{"formula": "palladium(II) selenide", "sg": "P4₂/mbc", "experiment": "volume = 19.50 Å³/atom (153 K, diffraction)", "xc": "revPBE+D3", "volume [Å³ per atom]": 19.4}
{"formula": "intermetallic Ba₈IrAg₂", "sg": "C2/m", "xc": "r2SCAN+rVV10", "mean Bader charge (Ba) [e]": 0.60, "mean Bader charge (Ir) [e]": -2.09, "mean Bader charge (Ag) [e]": -1.35}
{"formula": "intermetallic Sr₂NiIrGa₄", "sg": "Amm2", "xc": "r2SCAN meta-GGA", "formation energy [eV per atom]": -0.55}
{"formula": "C₆H₈Be₂F₆N₄", "sg": "C2/c", "experiment": "volume = 9.22 Å³/atom (223 K, diffraction)", "xc": "r2SCAN+rVV10", "volume [Å³ per atom]": 8.8}
{"formula": "yttrium rhodium silicide (YRh₂Si₂)", "sg": "I4/mmm", "xc": "r2SCAN meta-GGA", "work of adhesion to MgO(001) by r2SCAN [J/m²]": 0.81}
{"formula": "SnICl", "sg": "Pnma", "xc": "r2SCAN+rVV10 shifted to the HSE06 gap", "onset of direct absorption at 1 per μm [eV]": 3.18, "calculated onset above band gap [eV]": 0.03, "onset of direct absorption at 10 per μm [eV]": 3.45, "direct absorption at 589 nm [per μm]": 0.00, "efficiency of an ideal solar cell 0.5 μm thick by direct absorption [%]": 2.9}
{"formula": "lithium protactinium nitride (LiPaN₂)", "sg": "I4₁/amd", "xc": "r2SCAN meta-GGA", "electron effective mass [electron masses]": 4.50}
{"formula": "h-boron nitride", "sg": "P6₃/mmc", "case": "Be_B-Vac_B associate", "xc": "HSE06 hybrid DFT", "remark": "Be_B–v_B(0) can rearrange into a lower defect; Be_B–v_B(0) has rearranged away from the named sites; Be_B–v_B can rearrange into a lower defect", "net spin moment (charge 0) [μB]": 2}